{"compound": "Sr2PbNbO6", "space_group": "P21/c", "method": "r2SCAN", "volume per atom [Å³ per atom]": 14.5}
{"compound": "Rb2CaCuF6", "space_group": "P4/mmm", "method": "r2SCAN", "volume per atom [Å³ per atom]": 15.5}
{"compound": "LaAg2Bi2", "space_group": "P4/nmm", "method": "r2SCAN", "volume per atom [Å³ per atom]": 27.7}
{"compound": "NaAlSi", "space_group": "P4/nmm", "method": "r2SCAN", "volume per atom [Å³ per atom]": 20.6, "experiment": "volume = 21.03 Å³/atom (diffraction)"}
{"compound": "wurtzite ZnSe", "space_group": "P63mc", "method": "Stillinger-Weber (force field)", "volume per atom [Å³ per atom]": 22.8, "experiment": "volume = 22.39 Å³/atom (diffraction)"}
{"compound": "Pt14AgSb", "space_group": "Cmmm", "method": "r2SCAN", "volume per atom [Å³ per atom]": 15.8}
{"compound": "Sr5Si4", "space_group": "C2/m", "method": "r²SCAN+D3(BJ)-ATM", "volume per atom [Å³ per atom]": 29.0}
{"compound": "Ag5Mg", "space_group": "R32", "method": "PET-MAD-S 1.6 (machine-learned potential)", "volume per atom [Å³ per atom]": 17.5}
{"compound": "CdAl2SeTe3", "space_group": "P1", "system": "+1.5% uniaxial strain parallel to [010]", "method": "PBEsol", "volume per atom [Å³ per atom]": 30.3}
{"compound": "Sr2Fe2O5", "space_group": "Fmmm", "method": "r²SCAN+U", "volume per atom [Å³ per atom]": 13.7, "experiment": "Sr2Fe2O5 (Ima2): volume = 13.57 Å³/atom (diffraction)"}
{"compound": "HfVInN", "space_group": "P-3m1", "method": "HSE06", "volume per atom [Å³ per atom]": 15.0}
{"compound": "Pd2CdAl", "space_group": "Fm-3m", "method": "r2SCAN", "volume per atom [Å³ per atom]": 15.6}
{"compound": "Y4Ni3Cu", "space_group": "Pmm2", "method": "r2SCAN", "volume per atom [Å³ per atom]": 20.4}
{"compound": "CaSnF6", "space_group": "P-31c", "method": "rev-vdW-DF2", "volume per atom [Å³ per atom]": 15.4}
{"compound": "WAl2", "space_group": "Cmcm", "system": "pressure: 6 GPa", "method": "r2SCAN", "volume per atom [Å³ per atom]": 14.5}
{"compound": "Ni0.75Pd0.25Si", "space_group": "Pnma", "system": "random mixed crystal", "method": "r2SCAN", "volume per atom [Å³ per atom]": 12.7}
{"compound": "MgAgPdAu", "space_group": "Pmmm", "method": "r2SCAN", "volume per atom [Å³ per atom]": 16.4}
{"compound": "NbTi3C2Si2", "space_group": "Pmm2", "method": "SevenNet-l3i5 (machine-learned potential)", "volume per atom [Å³ per atom]": 13.6}
{"compound": "SrCaMg4Al2Sn2", "space_group": "Amm2", "method": "PBEsol", "volume per atom [Å³ per atom]": 25.4}
{"compound": "Ca3Cu3Ag", "space_group": "C2/m", "method": "r2SCAN", "volume per atom [Å³ per atom]": 22.4}
{"compound": "MgLaYO4", "space_group": "Aem2", "method": "MACE-MPA-0 (machine-learned potential)", "volume per atom [Å³ per atom]": 13.4}
{"compound": "zircon scandium vanadate", "method": "SG4", "volume per atom [Å³ per atom]": 11.7, "experiment": "volume = 11.79 Å³/atom (296 K, diffraction)"}
{"compound": "CsCu2PuCl8", "space_group": "P-3m1", "method": "r²SCAN+rVV10", "volume per atom [Å³ per atom]": 31.6}
{"compound": "CeHo5N6", "space_group": "C2/m", "method": "r2SCAN", "volume per atom [Å³ per atom]": 14.5}
{"compound": "CoBe4", "space_group": "I4/m", "method": "r2SCAN", "volume per atom [Å³ per atom]": 8.1}
{"compound": "WZnAl2", "space_group": "I-4m2", "method": "r²SCAN+rVV10", "volume per atom [Å³ per atom]": 14.4}
{"compound": "HfNi2Si2", "space_group": "I4/mmm", "method": "SG4", "volume per atom [Å³ per atom]": 13.2}
{"compound": "TiTeS", "space_group": "P-3m1", "system": "random mixed crystal", "method": "r²SCAN+rVV10", "volume per atom [Å³ per atom]": 24.0}
{"compound": "Ag2TeS", "space_group": "C2", "method": "r2SCAN", "volume per atom [Å³ per atom]": 23.3}
{"compound": "NaGdIn2Br6", "space_group": "C2", "method": "r²SCAN+rVV10", "volume per atom [Å³ per atom]": 35.9}
{"compound": "RuIr2Ga4Sn", "space_group": "Pnn2", "method": "r2SCAN", "volume per atom [Å³ per atom]": 15.7}
{"compound": "Ac2MgNbO6", "space_group": "P2_1/c", "method": "r2SCAN", "volume per atom [Å³ per atom]": 13.4}